1. KO (space group P63/mmc): SCAN theoretical band gap 2.80 eV
2. Al2UO6 (space group P-31m), temperature: 300: PBEsol share of the heat-carrying phonons' scattering that is by four-phonon collisions at 300 K by the Boltzmann equation in PBEsol 3 %, free path beyond which half of the heat is carried at 300 K by the Boltzmann equation in PBEsol 66.2 nm
3. HgTa3S6 (space group P6322), no spin: r2SCAN density 5.93 g/cm³, cohesive energy 5.24 eV/atom, states at Fermi level 0.70 per eV per atom
4. β-PdCu: r2SCAN resistivity at 300 K of a square wire 8 nm wide in r2SCAN 21.6 μΩ cm
5. NiMn12Cl21F5 (space group P1): r²SCAN+U+rVV10 volume 21.3 Å³ per atom
6. RbAuI3 (space group C2/m): r²SCAN+rVV10, averaged at 300 K mean hole mass 0.42 mₑ
7. Mo2 Ta1 Ti1 (space group Fm$\bar{3}$m, #225): WC (remark: doubtful: it includes the strain energy of another functional's geometry) energy of formation -0.12 eV per atom
8. Cd1 Hg2 Te4 Zn1 (space group P$\bar{4}$2m, #111), +1% [001] uniaxial strain: CHGNet 0.3.0 (machine-learned potential) (remark: without LO-TO splitting) top optical phonon 127 cm⁻¹
9. B2 Pt3 Rb1 (space group P6/mmm, #191): r2SCAN shear modulus 59 GPa, Young's modulus 160 GPa
10. Br5 I1 Nb1 Te2 (space group P$\bar{1}$, #2): r²SCAN+rVV10 energy of formation -0.65 eV per atom
11. Bi1 In2 Na1 (space group Fm$\bar{3}$m, #225): r2SCAN density 6.59 g/cm³, cohesive energy 2.16 eV/atom, states at Fermi level 0.154 per eV per atom
12. S1 Se1 Ta1 (space group P2$_{1}$/m, #11), two-dimensional (2D) nanosheet, 1 ML: PBE+D3(BJ) cleavage energy 0.53 J/m²
13. tungsten(IV) sulfide (space group P6$_{3}$/mmc, #194), (0001)-plane biaxial strain: +2.4%: PBE+D3(BJ) lowest optical phonon at the zone centre (negative if imaginary) 28.36 cm⁻¹, mean electronic relative permittivity 11.94, long-wavelength refractive index (mean over directions) 3.455 [experiment: unstrained WS2 (3R, R3m): electronic permittivity = 6.8 (along c, 77 K, derived from reflectance at 0.83 um, liquid-nitrogen temperature); unstrained WS2 (P63/mmc): refractive index = 3.75 (at 1550 nm, in the basal plane, spectroscopic ellipsometry)]
14. Sr2ThMn2As4 (space group C2/m): r2SCAN mean electron mass 0.41 electron masses
15. Ag1 Li1 (space group Pm$\bar{3}$m, #221), same cell size and shape as MgAg: r2SCAN (remark: doubtful) mean Fermi velocity 9.603 10⁵ m/s
16. Ag3 Ba1 K1 S3 (space group P$\bar{6}$c2, #188): r²SCAN+rVV10 density 4.74 g/cm³, energy above competing phases 43 meV/atom, cohesive energy 3.67 eV/atom
17. Mo2 N3 Ta1 (space group P$\bar{6}$m2, #187): PBE density 11.06 g/cm³, energy above competing phases 31 meV/atom, cohesive energy 6.72 eV/atom, states at Fermi level 0.36 per eV per atom
18. Mg/In co-doped cubic GaN (10^15 cm⁻³ Mg, 10^19 cm⁻³ In) annealed at 850 °C after growth at 860 °C, anion share 1 and a hydrogen pressure of 10^0 bar: HSE (33% exact exchange) (remark: hydrogen from H2 or its compound with the anion, whichever gives it the lower chemical potential) acceptor level 0.351 eV
19. Br3 Cs1 Nb1 (space group P$\bar{6}$m2, #187): r²SCAN+rVV10 density 4.94 g/cm³, cohesive energy 3.80 eV/atom
20. Li1 Sn1 Te2 Tl1 (space group P4/nmm, #129): r²SCAN+rVV10 net moment 0.00 μB per atom
21. Bi2 Ge1 Sb2 Te7 (space group P$\bar{3}$m1, #164): rev-vdW-DF2 volume 32.4 Å³ per atom
22. Ir2 Th1 Zn3 (space group P6/mmm, #191), element: Zn: PBEsol, harmonic lowest optical phonon at Γ (negative if imaginary) by PBEsol 86 cm⁻¹, highest phonon at Γ without the LO shift by PBEsol 257 cm⁻¹, lowest phonon among the waves that double the cell (negative if imaginary) by PBEsol 44 cm⁻¹, most imaginary phonon (negative, or 0 if there is none) by PBEsol 0 cm⁻¹, top of the phonon spectrum by PBEsol 257 cm⁻¹, mean phonon frequency by PBEsol 130 cm⁻¹
23. AuBe5-type ZrCu$_{5}$: r2SCAN width of the hyperbolic range of photon energy 0.00 eV, chroma C* 4, lightness L* 81, redness a* 3, yellowness b* 3, least plasma energy over polarisations 4.07 eV
24. Ba1 Pd4 Sn2 (space group I4/mcm, #140): PBE density 8.84 g/cm³, energy above competing phases -25 meV/atom, cohesive energy 3.94 eV/atom, states at Fermi level 0.45 per eV per atom